Simulation summary

According to DFT (r2SCAN), CuCrIrO6 in Cc has a Weiss temperature θW of -461 K.
At the hybrid DFT (HSE06) level, Hf on Si's site next to interstitial Na in α-quartz SiO2 in P3221 (remark: the host may rearrange around Hf_Si–Na_i(-1)) shows a μ_spin(q = -1) of 0 μB.
According to r2SCAN + spin-orbit coupling, hole transport in tetragonal Cu4HfS4 in No. 121 has a (S²σ/τ)_max at T = 300 K of 21 ×10¹⁰ W/(m K² s), a (S²σ/τ)_max at T = 600 K of 43 ×10¹⁰ W/(m K² s) and a (S²σ/τ)_max at T = 900 K of 51 ×10¹⁰ W/(m K² s).
According to r2SCAN+rVV10, monoclinic Y2S3 in No. 12 has a modulus of rigidity of 35.1 GPa, a Young modulus of 86.5 GPa, a Poisson's ratio (μ) of 0.23, a crystallographic density Dx of 3.56 g/cc, a bulk modulus B of 53.3 GPa and a universal anisotropy index (5G_V/GR + KV/KR − 6) of 0.28. When Y2S3 (monoclinic, P21/m) is measured, the density is 3.87 g/cm³ (theoretical density).
At the DFT (r2SCAN) level, monoclinic PdV2S5 in No. 12 (remark: metallic, and in good metals electrons carry most of the heat) shows a bulk/shear modulus ratio of 2.74, a longitudinal elastic wave velocity (vl) of 4.33 km/s, a speed of sound (transverse waves) of 2.15 km/s, a vm of 2.41 km/s, a T_Debye of 276 K and a minimal lattice thermal conductivity (k_min) of 0.71 W/(m K).
At the hybrid DFT (HSE06) level, alpha-SnSe in No. 62 shows a computed Eg^dir of 1.30 eV. When SnSe (Pnma) is measured, the smallest direct gap is 1.07 eV (orthorhombic (GeS-type, Pnma), single crystal, 20 K, photoreflectance).
According to r2SCAN+U, orthorhombic SrSmFeO4 in No. 39 (remark: 4f moments left out) has a total magnetic moment per atom of 0.00 μB per atom.
According to r2SCAN+rVV10, monoclinic C14H6AgN7O3 in No. 8 has a modulus of rigidity of 3.1 GPa, a Young modulus of 8.8 GPa, a Poisson's ratio (μ) of 0.40, a crystallographic density Dx of 1.96 g/cc, a bulk modulus B of 14.6 GPa and a universal anisotropy index (5G_V/GR + KV/KR − 6) of 6.9.